First-principles data

In in I4/mmm / DFT-r2SCAN / volume per atom 26 A^3/atom [observed: volume = 25.49 Å³/atom (diffraction)]
V2WRuP4 in P21, No. 4 / DFT-r2SCAN / volume per atom 14 A^3/atom
Rb2UO2Cl4 in C2/m, No. 12 / DFT-r2SCAN / volume per atom 27 A^3/atom
CsNbPo3 in P63/mmc, No. 194 / r2SCAN+rVV10 / volume per atom 37 A^3/atom
zinc-blende cadmium sulfide in F-43m, No. 216, (111) biaxial strain, ε = -0.75% / PET-MAD-S 1.6 (machine-learned potential) / volume per atom 25 A^3/atom [observed: unstrained CdS (F-43m): volume = 24.81 Å³/atom (diffraction)]
WRu8Pt in Amm2, No. 38 / DFT-r2SCAN / volume per atom 14 A^3/atom
LiSbS2 in Cmc21 / r2SCAN+rVV10 / volume per atom 22 A^3/atom
AuSbS2 in P21, No. 4 / r2SCAN+rVV10 / volume per atom 26 A^3/atom
RbLiO in Cmce, No. 64 / r2SCAN+U / volume per atom 16 A^3/atom [observed: RbLiO (Pnma): volume = 17.11 Å³/atom (diffraction)]
AgCuZnCl4 in Pc, No. 7 / DFT-PBEsol / volume per atom 23 A^3/atom
SiH3(NH2) in Cmc21, No. 36 / r2SCAN+D4 / volume per atom 11 A^3/atom
LaZnBO4 in I-4, No. 82 / DFT-r2SCAN / volume per atom 12 A^3/atom
AlBP2 in P3m1, No. 156, (11-20) biaxial strain, ε = +1% / DFT-PBE / volume per atom 16 A^3/atom
HfCuSi in Pnma, No. 62 / DFT-r2SCAN / volume per atom 15 A^3/atom
PtRh2O5 in C2/c, No. 15 / DFT-r2SCAN / volume per atom 11 A^3/atom
NbSCl in F-43m, No. 216 / vdW-DF-cx / volume per atom 20 A^3/atom
NbVN2 in P-6m2, No. 187 / DFT-PBEsol / volume per atom 10 A^3/atom
YTh3 in R-3m, No. 166 / DFT-PBEsol / volume per atom 30 A^3/atom
Li3AgGe in R3m, No. 160 / r2SCAN+rVV10 / volume per atom 15 A^3/atom
NaH6AsO6 in R3, No. 146 / r2SCAN+rVV10 / volume per atom 8 A^3/atom
PbPtF6 in R-3m, No. 166 / r2SCAN+rVV10 / volume per atom 13 A^3/atom
Ca3Al6(BO3)8 in R3, No. 146 / DFT-r2SCAN / volume per atom 14 A^3/atom
DyNiZn in P-62m, No. 189 / DFT-r2SCAN / volume per atom 17 A^3/atom
Tl3Sb in Fm-3m / DFT-r2SCAN / volume per atom 31 A^3/atom